DFT results

Compound  Space group  Case  Method  Volume [Å³/atom]  experiment
orthorhombic Cu-Rh-Al compound Cu₂RhAl₃  No. 65  -  r2SCAN+rVV10  12.9  -
orthorhombic Sr-Ag-In compound SrAg₅In₇  No. 44  -  r2SCAN+rVV10  21.8  -
Ce2Se2BrCl  P-4m2  -2% uniaxial strain along [001]  PET-OMat-S (machine-learned potential)  25.9  -
monoclinic Al₃B₂ (aluminum boride)  No. 12  -  DFT (r2SCAN)  12.8  -
monoclinic RbK₂Np₃S₈ (rubidium potassium neptunium sulfide)  No. 8  -  r2SCAN+rVV10  31.4  -
orthorhombic Ta-Nb-Ru compound Ta₃Nb₂Ru  No. 74  -  DFT (r2SCAN)  17.1  -
orthorhombic SrV₃O₉ (strontium vanadium oxide)  No. 20  -  DFT (r2SCAN)  17.0  -
RhBr3  C2/m  -  r2SCAN+rVV10  25.9  -
tetragonal Mn-Ir-Cu-Ga compound MnIr₄CuGa₂  No. 123  -  PET-OMat-S (machine-learned potential)  13.8  -
tetragonal niobium(II) sulfide (NbS)  No. 129  -  SevenNet-0 (machine-learned potential)  16.4  NbS (P-6m2): volume = 15.55 Å³/atom (diffraction)
monoclinic Sn₂Ca₄S₃O₅  No. 6  -1% biaxial strain in the (001) plane  DFT-PBEsol  17.0  -
double perovskite Sr2AlTaO6  Fm-3m  +3% biaxial strain in the (110) plane  DFT (r2SCAN)  12.3  -